{"compound": "Ca4HfPtO8", "space_group": "P2/m", "system": "-4.5% biaxial strain in the (010) plane", "method": "r2SCAN meta-GGA", "a [Å]": 5.470, "b lattice parameter [Å]": 3.333, "lattice constant c [Å]": 9.257, "volumetric mass density [g/cm3]": 6.513, "⟨dNN⟩ [Å]": 2.111, "shortest Hf–X distance (X in the first shell) [Å]": 2.015}
{"compound": "Heusler AlPd₂Sc", "space_group": "Fm3̄m", "method": "r2SCAN meta-GGA", "pressure coefficient of the highest-frequency mode [cm-1/GPa]": 3.4, "Grueneisen coefficient of the highest-lying vibrational mode": 1.81, "minimum Grüneisen coefficient of vibrational modes with wavenumbers of at least 50 cm-1": 1.81, "bulk modulus B [GPa]": 142}
{"compound": "BaCaMgP₂", "space_group": "Cmc2₁", "method": "r2SCAN+rVV10", "B/G ratio": 1.51, "speed of sound (longitudinal) [km/s]": 5.27, "shear sound velocity [km/s]": 3.12, "Debye sound velocity vD [km/s]": 3.46, "θD [K]": 347, "theoretical minimum κL [W/m-K]": 0.73}
{"compound": "spinel zinc thiochromite", "method": "r2SCAN meta-GGA", "total magnetic moment per atom [Bohr magnetons per atom]": 0.9, "observed": "saturation moment per atom = 0.8571 μB (single crystal, in a saturating field, 1.5 K, pulsed-field magnetisation)"}
{"compound": "As₂B₄InP₃", "space_group": "R3m", "system": "at 6 gigapascals", "method": "r2SCAN meta-GGA", "volumetric mass density [g/cm3]": 4.709, "⟨dNN⟩ [Å]": 2.020, "mean bond length between the In site and its 4 nearest neighbours [Å]": 3.079}
{"compound": "Ga₆HfY", "space_group": "P4/mmm", "method": "r2SCAN meta-GGA", "shortest Ga–Ga distance [Å]": 2.88, "shortest Hf–Ga distance [Å]": 2.88, "shortest Y–Ga distance [Å]": 2.94}
{"compound": "Sr2CaBi2", "space_group": "P-3m1", "system": "at 600 K", "method": "r2SCAN+rVV10", "intragrain lattice thermal conductivity along a for a grain size of 100 nm [W/m-K]": 0.58, "lattice thermal conductivity along the b axis within a single 100 nm grain [W/m-K]": 0.58, "single-grain lattice thermal conductivity κl (c axis, 100 nm grain) [W/m-K]": 0.61}
{"compound": "AsMnNU", "space_group": "P4/nmm", "method": "r2SCAN meta-GGA", "magnitude of the U spin magnetic moment with spin-orbit coupling [μ_B]": 1.41, "magnitude of the Mn spin magnetic moment with spin-orbit coupling [μ_B]": 3.72}